DFT results

1. PbGeP2 [I-42d]: rev-vdW-DF2 lowest optical phonon at the zone centre (negative if imaginary) 49.68 cm⁻¹
2. Pd₆K₇Se₁₂I [R3m, #160]: r²SCAN calculated band gap 0.82 eV
3. amorphous Ta81Nb19 oxide: r2SCAN with HSE06's shift (remark: a learned potential made the glass) calculated Tauc gap 4.473 eV, refractive index at 633 nm 2.129
4. Bi₂Cs₃I₆Cl₃ [P3̄m1, #164]: GGA-PBEsol lattice constant a 8.190 Å, lattice constant c 9.931 Å [measured: a = 8.244, c = 10.034 Å (trigonal layered <111> halide perovskite, 300 K, synchrotron powder XRD refinement)]
5. C₁₆H₂₂CdN₄O₈ [P1̄, #2]: HSE calculated band gap 3.19 eV
6. SbAs₃Se₆ [P2₁/m, #11], Asᵢ: r2SCAN+rVV10 with HSE06 band edges (remark: further charges may be stable) transition level above valence band (+3/+2) 0.69 eV, transition level below conduction band (+3/+2) 0.26 eV, transition level above valence band (+2/+1) 0.80 eV, transition level below conduction band (+2/+1) 0.15 eV, transition level above valence band (+1/0) 0.94 eV, transition level below conduction band (+1/0) 0.00 eV
7. ZrPu₃Pa₂N₆ [C2/m, #12]: r²SCAN mean Bader basin volume (Pa) 16.9 Å³, mean Bader basin volume (Pu) 19.0 Å³, mean Bader basin volume (Zr) 12.0 Å³, mean Bader basin volume (N) 12.4 Å³
8. NiTiP [Pnma, #62]: PBEsol+DMFT largest lasting moment of a d shell in the paramagnet 0.140 μB, largest instantaneous moment of a d shell 1.626 μB, mass enhancement of the quasiparticles 1.209